crystal	symmetry	method	E$_{em}$(Mn²⁺) [eV]
SrBeF$_{4}$ (strontium tetrafluoroberyllate)	#141	a hybrid's calculation of manganese's light (HSE06 ΔSCF on r²SCAN+U's structure, scaled to measurement)	2.64
Mg$_{2}$O$_{3}$Zn	#71	a hybrid's calculation of manganese's light (HSE06 ΔSCF on r²SCAN+U's structure, scaled to measurement)	1.66
MgAlO(BO3)	Pmc21	a hybrid's calculation of manganese's light (HSE06 ΔSCF on r²SCAN+U's structure, scaled to measurement)	1.44
ZnSCl2	C2	a hybrid's calculation of manganese's light (HSE06 ΔSCF on r²SCAN+U's structure, scaled to measurement)	2.33
double perovskite tricalcium tungstate	-	a hybrid's calculation of manganese's light (HSE06 ΔSCF on r²SCAN+U's structure, scaled to measurement)	1.79
MgSe (magnesium selenide)	#63	a hybrid's calculation of manganese's light (HSE06 ΔSCF on r²SCAN+U's structure, scaled to measurement)	1.74
CaF$_{6}$Mg$_{2}$	#12	a hybrid's calculation of manganese's light (HSE06 ΔSCF on r²SCAN+U's structure, scaled to measurement)	2.076
Ca$_{2}$HfO$_{4}$	#55	a hybrid's calculation of manganese's light (HSE06 ΔSCF on r²SCAN+U's structure, scaled to measurement)	1.584
akimotoite (MgSiO3)	R-3	a hybrid's calculation of manganese's light (HSE06 ΔSCF on r²SCAN+U's structure, scaled to measurement)	1.753